1. La₄ScAg₅ in P4/mmm: r2SCAN volume 26.0 Å³/atom
2. Mg5Pt6Au in Immm: r2SCAN volume 15.6 Å³/atom
3. Sr₄Mn₃O₈Cl₂ in I4/mmm: r²SCAN+U+rVV10 volume 13.9 Å³/atom; vs lab value: volume 14.16 Å³/atom (diffraction)
4. Ba8Pt3Pd2 in C2/m: PET-OMAD-S (machine-learned potential) volume 38.9 Å³/atom